| Element | Electron affinity (kJ/mol) |
|---|---|
| palladium | 54 |
| terbium | 13 |
| copper | 119 |
| aluminum | 42 |